Calculated properties

Formula, Space group, System, Functional, Remark, Result, experiment
FeAu3O6, C2/m, at 600 K, r2SCAN+U, -, intragrain lattice thermal conductivity along a for a grain size of 100 nm 5.6 W/m-K; lattice thermal conductivity along the b axis within a single 100 nm grain 6.8 W/m-K; κL along c in a single 100 nm grain 4.8 W/m-K, -
Sr2FeAuS4, Pm, -, r2SCAN meta-GGA, -, heat of formation -1.4 eV atom⁻¹, -
SrIn2As2, P63/mmc, -, r2SCAN0, -, heat of formation -0.9 eV atom⁻¹, -
BeAlAsSe, R3m, -, r2SCAN+rVV10, -, calculated density 3.91 g/cm3; energy above the lowest-energy combination of other phases 75 meV atom⁻¹; cohesion energy 4.05 eV atom⁻¹, -
SrGeO3, P21/c, -, r2SCAN meta-GGA, -, bulk modulus K 66 GPa, "SrGeO3 (Pm-3m): bulk modulus = 203 GPa (powder, synchrotron X-ray diffraction at 22-55 GPa)"
Ca8BiSb5, I-4, -, r2SCAN+rVV10, -, mean Bader effective charge QB of Ca 1.38 e; mean Bader effective charge QB of Bi -1.70 e; mean Bader effective charge QB of Sb -1.87 e, -
CdInAsS, R3m, "Va_S, under the most favorable growth conditions for the defect", r2SCAN+rVV10 with HSE06 band edges, -, formation energy at the VBM for charge state +2 0.80 eV; formation energy at the VBM for charge state +1 1.35 eV; formation energy at the VBM for charge state 0 1.30 eV; formation energy at the VBM for charge state -1 2.61 eV; formation energy at the VBM for charge state -2 3.92 eV, -
Pd2TiSb, P4/mmm, -, r2SCAN meta-GGA, -, density of states at the Fermi level with spin-orbit coupling 0.50 per eV per atom, -
MgGa6, P4/nbm, -, r2SCAN meta-GGA, -, DOS at the Fermi level 0.31 per eV per atom, -
Ta4AlC3 (10-12), P63/mmc, -, r2SCAN meta-GGA, -, work function φ 3.8 eV, -
Na3Mn2BiO6, C2, +0.75% biaxial strain in the (001) plane, mBJ, -, magnetic moment per atom 0.0 Bohr magnetons per atom, -
Cr3Ga, Fm-3m, (110) surface, r2SCAN meta-GGA, -, work function φ 4.6 eV, -
Fe4CoIn2, R-3m, -, r2SCAN meta-GGA, -, bulk modulus K 131 GPa, -
Ca2N2F, C2/c, -, r2SCAN meta-GGA, -, interband contribution to ε2 at 3 eV 1.2; interband contribution to ε2 at 5 eV 2.4, -
Pnma NiSi(011) on F-43m InSb(100), -, -, r2SCAN+rVV10 with HSE06 band edges, this method failed a lab check: a barrier's change between two metals on one substrate, Schottky barrier to the conduction band -0.06 eV, -
huntite-type ErAl3(BO3)4, -, -, r2SCAN meta-GGA, -, position of the strongest Raman peak 1023 cm-1; % of total integrated Raman intensity in the dominant peak 29; Raman efficiency dS/dΩ of the most intense line 11 ×10⁻⁹ per cm per sr; combined scattering efficiency of all Raman-active modes 38 ×10⁻⁹ per cm per sr; directionally averaged high-frequency permittivity 3.07, -
In4Sn3O12, P1, -, r2SCAN meta-GGA, -, electron–LO-phonon coupling constant αe 1.21; binding energy of the electron polaron 69 meV; electron polaron effective mass 0.25 m₀; average LO phonon energy 56 meV, -
Cu3NbO4, I-42m, -, r2SCAN+SOC, "The undoped crystal's own electrons and holes change the coefficient by 10 μV/K or more up to 10²¹ per cm³ at 300 K, up to 10²¹ at 600 K and up to 10²¹ at 900 K, and the second set's often at heavier doping and lower temperature too. Those values, of which some even have their sign reversed, hang on the overlap, and on giving electrons and holes the same relaxation time. r2SCAN can close a real gap. HSE06 gives these bands a gap of 1.35 eV", undoped conductivity σ divided by scattering time τ at room temperature 3.1 ×10¹⁸ per Ω m s; undoped conductivity σ divided by scattering time τ at 600 K 7.5 ×10¹⁸ per Ω m s; undoped conductivity σ divided by scattering time τ at 900 K 13 ×10¹⁸ per Ω m s, -
junction between In0.4375Al0.5Ga0.0625Sb and In0.125Ga0.875As0.25Sb0.75 on a (001) Al0.6875Ga0.3125Sb substrate, -, -, HSE06+SOC, -, conduction band lineup (second layer measured from the first layer) -0.777 eV; valence band lineup (first layer measured from the second layer) -0.078 eV; calculated energy gap of the first layer 1.082 eV; calculated energy gap of the second layer 0.227 eV, -
Gd2Pd6Si, R-3m, -, r2SCAN meta-GGA, -, heat of formation -0.9 eV atom⁻¹, -
HfTi2Ni3PdAs4, Pm, -, r2SCAN meta-GGA, -, average volume per atom 15 Å³ per atom, -
SmZn2Al2, I4/mmm, -, r2SCAN meta-GGA, -, number of electrons in occupied 5d states per Sm atom 2.6; occupied Sm 5d band center relative to the Fermi level -2.06 eV; number of electrons in occupied 3d states per Zn atom 9.9; occupied Zn 3d band center relative to the Fermi level -7.69 eV; number of electrons in occupied 3p states per Al atom 2.7; occupied Al 3p band center relative to the Fermi level -3.25 eV, -
WNi12Ga3, P4/mmm, -, r2SCAN meta-GGA, -, density of states at the Fermi level with spin-orbit coupling 0.36 per eV per atom, -
MgPdAgIn, F-43m, -, r2SCAN meta-GGA, -, Drude plasma frequency 8.2 eV; square root of the mean-square Fermi velocity 1.26 ×10⁶ m/s; ħω_ln 9.9 meV; λ-weighted rms phonon frequency √⟨ω²⟩ 13 meV; λ⟨(ħω)²⟩ 59 meV²; phonon energy at which the cumulative electron-phonon coupling λ(ω) reaches half its total 9.4 meV, -
Y6MoSb2, P-62m, -, r2SCAN+rVV10, -, bare plasma frequency ωpl 1.86 eV; rms band velocity at the Fermi level 2.67 ×10⁵ m/s; ρ0 × λ 39.8 ×10⁻¹⁶ Ω m²; lowest plasma frequency ωp 1.84 eV; Drude plasma energy (maximum over directions) 1.91 eV; resistivity scaling figure of merit ρλ for the best axis 39.5 ×10⁻¹⁶ Ω m², -
Ba2VO3F, Pmmn, -, r2SCAN+U, -, effective mass of electrons along the crystallographic a axis 1.3 m₀; b-axis electron effective mass 27 m₀, -
Sc2BiAs, P63/mmc, -, r2SCAN meta-GGA, -, ratio of absorption cross-section to particle volume for a small sphere suspended in water at wavelengths of 400 to 700 nm 11 μm²/μm³; ratio of absorption cross-section to particle volume for a small sphere suspended in water at wavelengths of 700 to 1350 nm 5.9 μm²/μm³, -
K5H4Cl, R-3m, -, r2SCAN meta-GGA, -, calculated band gap 4.1 eV, -
KBiO(SO4), I-4, -, r2SCAN meta-GGA, -, average volume per atom 20 Å³ per atom, -
TlSbO2, I-4, -, r2SCAN meta-GGA, -, magnetic moment per atom 0.0 Bohr magnetons per atom, -
TlNdS2, R-3m, "Tb_Nd, under the most favorable growth conditions for the defect", r2SCAN+rVV10 with HSE06 band edges, -, formation energy at the VBM for charge state 0 0.04 eV, -
SrO, I-43d, -, r2SCAN meta-GGA, -, heat of formation -2.6 eV atom⁻¹, "SrO (NaCl type, Fm-3m): formation enthalpy = -592 kJ/mol (298 K)"